Calculated properties

monoclinic InK₂O₄Sc (space group No. 10), in the unit cell of K₂TlInO₄ by HSE06 → computed smallest direct gap 4.182 eV
monoclinic F₈Sn₂U (space group No. 12) by r2SCAN+rVV10 → mean electron mass 32.00 m_e
tetragonal Ba₂CoO₇Si₂ (space group No. 113) by r2SCAN+U → energy above hull 0.0 meV/atom, density 4.53 g/cm³
monoclinic CrN₃NbW (space group No. 8), substitutional Fe on the Cr site, sublattice concentration 1/4 by HSE06 → density of states within about 0.4 eV of the Fermi level 0.041 states/eV per atom, net spin moment of the cell 0.041 μB, largest spin moment on one atom 3.332 μB
tetragonal Fe₂Ga₂IrRuTi₂ (space group No. 115) by r²SCAN → net moment 0.07 μB/atom
anatase TiO2 (space group I41/amd) by r²SCAN → mean lattice thermal conductivity at 300 K 12.16 W/(m K), lattice thermal conductivity across the c axis at 300 K 14.56 W/(m K), mean lattice thermal conductivity at 300 K with a single isotope of each element 12.20 W/(m K); vs lab value: TiO2 (I41/amd): thermal conductivity 13.9 W/(m K) (film, 345 nm, in the basal plane, 295 K, beam-offset time-domain thermoreflectance); TiO2 (anatase, I41/amd): thermal conductivity 5.7 W/(m K) (300 nm polycrystalline sputtered film, through-thickness, electrical conductivity below 3 S/m, pulsed light heating thermoreflectance)
hexagonal GeInN₂V₄ (space group No. 187) by r²SCAN → colour CIELAB (L*) 75, colour CIELAB (a*) 0.00, colour CIELAB (b*) 2, colour CIELAB (C*) 2
Sc3NbCo4 (space group I4/mmm) by r²SCAN → field gradient Vzz (Nb) -0.42 ×10²¹ V/m², field gradient's asymmetry (Nb) 0.00, quadrupole coupling size (Nb) 3.27 MHz, highest NQR line (Nb) 0.545 MHz, field gradient Vzz (Co) 0.28 ×10²¹ V/m², field gradient's asymmetry (Co) 0.84